DFT results

MnPd3Au2 [Cmmm] by r2SCAN meta-GGA -> total magnetic moment per atom 0.0 μ_B/atom
olivine lithium iron phosphate by r²SCAN+rVV10 (remark: in its own antiferromagnetic order) -> total magnetic moment per atom 0.0 μ_B/atom; vs measured: saturation moment per atom 0.6286 μB (orthorhombic olivine, single crystal, in a saturating field, 5 K, pulsed-field magnetization)
Yb2MoN4 [Pnma] by r2SCAN meta-GGA (remark: the magnetic order is undecided) -> total magnetic moment per atom 0.0 μ_B/atom
Y2O2Se [P-3m1] by optB86b-vdW -> total magnetic moment per atom 0.0 μ_B/atom
Ba3NpS6 [R-3c] by r²SCAN+rVV10 -> total magnetic moment per atom 0.0 μ_B/atom
Cs2KCu2Br6 [C2/m] by r²SCAN+rVV10 -> total magnetic moment per atom 0.1 μ_B/atom
Zn2SnGeP4 [I-4] by r2SCAN meta-GGA -> total magnetic moment per atom 0.0 μ_B/atom
Si3O3N2 [Cmc21] by r2SCAN meta-GGA -> total magnetic moment per atom 0.0 μ_B/atom
KDyS2 [R-3m] by HSE06 hybrid DFT (remark: 4f moments left out) -> total magnetic moment per atom 0.0 μ_B/atom
Fe3GaO6 [Ima2] by r²SCAN+U -> total magnetic moment per atom 1.0 μ_B/atom
Cd11Pt(CN2)12 [C2/m] by B3LYP (remark: the magnetic order is undecided) -> total magnetic moment per atom 0.0 μ_B/atom
PtS [P42/m] by r2SCAN meta-GGA -> total magnetic moment per atom 0.0 μ_B/atom